Simulation summary

## NaInTe2 (I-42d)
r²SCAN+rVV10 results
maximum thickness-mode coupling k_t² for longitudinal bulk acoustic waves: 1.7 %
maximum longitudinal piezoelectric stress coefficient: 0.21 C/m2
highest e31,f of a substrate-clamped film: 0.44 C/m2
max. harvester FoM e31,f²/ε: 2.4 GPa
hydrostatic piezoelectric charge coefficient: 0.0 pC/N

## Zr4BN3 (Pm-3m), (100) surface
RPBE results
N adsorption energy (RPBE): -0.71 eV

## Cd3Hg2S5 (I-4m2)
DFT (LDA) results
ΔHf: -0.56 eV per atom

## Ba7Sn(BO3)6(10-11) surface (R-3), Ba termination above 2 O, from the bulk band edges
DFT-HSE06 results
surface electron affinity: -0.45 eV

## Y3NiSi3 (C2/m)
DFT-r2SCAN results
zz component of the Ni electric-field-gradient tensor in its principal axis system: -2.40 ×10²¹ V/m²
EFG asymmetry parameter η at the Ni site: 0.37
magnitude of e²qQ/h at the Ni site: 9.41 MHz
highest ν_NQR(Ni): 4.81 MHz

## AlSnO3 (P-31m)
DFT-HSE06 results
calculated band gap Eg: 3.47 eV

## C20H30N10P2PtS2 (P-1)
r²SCAN+rVV10 results
dE_g/dP: -67.9 meV/GPa
calculated dE_g/d ln V: 0.93 eV
calculated rate of change of the minimum vertical gap with the natural logarithm of volume: 0.79 eV
hydrostatic bulk modulus: 13.8 GPa

## EuZn2P2 (P-3m1)
DFT-r2SCAN results
magnetization M: 1.40 μ_B/atom
experiment: saturation moment per atom = 1.4 μB (trigonal anti-La2O3 (CaAl2Si2) type, single crystal, in a saturating field, magnetisation versus field)

## AuCoS2 (P63/mmc)
DFT-PBEsol results
remark: without LO-TO splitting
ω_max(Γ): 439 cm^-1

## CaTlI3 (P21/m), 2D slab, 2L
rVV10 results
remark: doubtful
electron band mass: 1.19 m_0

## Ti3Ni4Si4 (Immm)
DFT-r2SCAN results
second-order elastic constant C11: 326 GPa
second-order elastic constant C12: 123 GPa
second-order elastic constant C13: 111 GPa
second-order elastic constant C22: 320 GPa
second-order elastic constant C23: 101 GPa
second-order elastic constant C33: 376 GPa

## YCrF6 (Fm-3m)
r²SCAN+U results
remark: has imaginary modes; without LO-TO splitting
ω_max(Γ): 650 cm^-1

## Pd2B (010) on ZnGeAs2 (110)
r²SCAN+rVV10 results
remark: this method failed a lab check: work of separation
work of separation (WoS): 1.70 J m⁻²

## CaSi7N10 (Pc)
DFT-r2SCAN results
remark: signs depend on the cell's orientation
lattice-mediated part of the Pockels coefficient r33: 2.88 pm/V
lattice-mediated part of the Pockels coefficient r13: 2.12 pm/V
lattice-mediated part of the Pockels coefficient r53: -1.99 pm/V
lattice-mediated part of the Pockels coefficient r23: -1.65 pm/V
lattice-mediated part of the Pockels coefficient r11: 0.64 pm/V
lattice-mediated part of the Pockels coefficient r51: 0.33 pm/V

## EuY2Si3O10 (P-1)
DFT-r2SCAN results
on-site magnetic moment m_Eu: 6.75 μ_B

## Ti2Ta4Si3C3 (C2/c)
DFT-r2SCAN results
titanium 3d density of states at the Fermi energy per eV per titanium atom: 0.81
tantalum 5d density of states at the Fermi energy per eV per tantalum atom: 0.64
silicon 3p density of states at the Fermi energy per eV per silicon atom: 0.27
carbon 2p density of states at the Fermi energy per eV per carbon atom: 0.065

## ω-Hf, T/K = 600
DFT-r2SCAN results
wavenumber below which vibrational modes carry 50% of the heat current: 91 cm^-1
wavenumber below which vibrational modes carry 90% of the heat current: 123 cm^-1

## Ag3(AsF6)F6 (P-1)
DFT-r2SCAN results
second-order elastic constant C24: 5.2 GPa
second-order elastic constant C25: -3.5 GPa
second-order elastic constant C26: -7.3 GPa
second-order elastic constant C34: 10.3 GPa
second-order elastic constant C35: 11.6 GPa
second-order elastic constant C36: 1.7 GPa

## LuOI (P4/nmm), T/K = 300
r²SCAN+rVV10 results
3rd-order/2nd-order force ratio in percent for thermal displacements with classical statistics: 15
four-phonon percentage of the total scattering rate of heat-carrying phonons: 11
coherence contribution to lattice thermal conductivity in percent: 2

## C13H14Cl2CoN2 (Imm2)
r²SCAN+rVV10 results
magnitude of e²qQ/h at the Co site: 33.3 MHz
highest ν_NQR(Co): 7.04 MHz
zz component of the Cl electric-field-gradient tensor in its principal axis system: 8.53 ×10²¹ V/m²
EFG asymmetry parameter η at the Cl site: 0.11
magnitude of e²qQ/h at the Cl site: 16.9 MHz
highest ν_NQR(Cl): 8.44 MHz

## TlHgSbTe3 (Cmc21)
r²SCAN+rVV10 results
ΔHf: -0.20 eV per atom

## CsCd2F6 (P-31m)
DFT-r2SCAN results
Cs 5p electron count per atom (filled states): 6.0
normalized first moment of the occupied Cs 5p projected density of states about EF: -4.43 eV
Cd 4d electron count per atom (filled states): 9.8
normalized first moment of the occupied Cd 4d projected density of states about EF: -5.27 eV
F 2p electron count per atom (filled states): 5.7
normalized first moment of the occupied F 2p projected density of states about EF: -1.67 eV

## GaAlN2 (P3m1)
DFT-r2SCAN results
a-axis lattice thermal conductivity at 300 K (r2SCAN, phonon BTE): 212.93 W/mK
lattice contribution to the thermal conductivity along b at 300 K (Boltzmann transport, r2SCAN meta-GGA): 212.93 W/mK
κL along c at 300 K (r2SCAN-BTE): 132.81 W/mK
phonon mean free path at 50% cumulative lattice thermal conductivity at 300 K (BTE, r2SCAN): 527.8 nm
average LTC at 300 K excluding isotope scattering, from r2SCAN Boltzmann transport calculations: 199.67 W/mK
4-phonon to total scattering rate ratio for heat-carrying modes (phonon BTE, r2SCAN, 300 K): 3.0 %

## Ba3CuAu3 (Imm2)
DFT-r2SCAN results
B0: 34 GPa

## Hf6Zn6N (Fd-3m)
DFT-r2SCAN results
V/N: 16.2 A^3/atom

## BaLaAgSe2S (Cmcm)
r²SCAN+rVV10 results
mean atoms-in-molecules (AIM) charge on Ag: 0.17 e
mean atoms-in-molecules (AIM) charge on Ba: 1.48 e
mean atoms-in-molecules (AIM) charge on La: 1.84 e
mean atoms-in-molecules (AIM) charge on Se: -1.16 e
mean atoms-in-molecules (AIM) charge on S: -1.17 e

## TiAuIn (P63/mmc)
DFT-r2SCAN results
zz component of the Ti electric-field-gradient tensor in its principal axis system: -3.75 ×10²¹ V/m²
EFG asymmetry parameter η at the Ti site: 0.17
magnitude of e²qQ/h at the Ti site: 22.4 MHz
highest ν_NQR(Ti): 4.78 MHz
zz component of the In electric-field-gradient tensor in its principal axis system: 16.4 ×10²¹ V/m²
EFG asymmetry parameter η at the In site: 0.01

## Ti4Nb2GaAlH2 (C2)
DFT-r2SCAN results
density: 5.74 g cm⁻³
energy relative to the most stable decomposition products: 32 meV atom⁻¹
atomisation energy per atom: 4.66 eV per atom
D(EF): 0.68 per eV per atom

## USiO4 (I41/amd)
r²SCAN+U and HSE06 results
optical dielectric constant: 3.81
ε_ionic: 9.04
real part of the refractive index: 1.95
n_max − n_min: 0.004
reflectivity below the band gap: 0.104
electronic polarisability: 8.87 Å³ per formula unit
experiment: refractive index = 1.83 (coffinite, at 589 nm, average index, synthetic)

## TaRu3 (Pnma)
DFT-r2SCAN results
tantalum 5d density of states at the Fermi energy per eV per tantalum atom: 0.49
ruthenium 4d density of states at the Fermi energy per eV per ruthenium atom: 0.67

## MnHf4(PO4)6 (R-3), T/K = 300
r²SCAN+U results
κ_lat: 1.4 W/mK
lattice thermal conductivity κ_pure of isotopically pure material: 1.4 W/mK
polycrystalline lattice thermal conductivity (100 nm grain size): 1.2 W/mK
thermal diffusivity α (lattice only): 0.71 mm²/s
CV/V: 1.94 MJ/(m³ K)
Cv-weighted anharmonic phonon linewidth as % of frequency: 4.2

## Na2IrTeO6 (R3)
DFT-r2SCAN results
Ir 5d electron count per atom (filled states): 6.7
occupied Ir 5d band center relative to the valence band maximum: -3.32 eV
Te 5s electron count per atom (filled states): 0.8
occupied Te 5s band center relative to the valence band maximum: -10.50 eV
Te 5p electron count per atom (filled states): 1.3
occupied Te 5p band center relative to the valence band maximum: -6.71 eV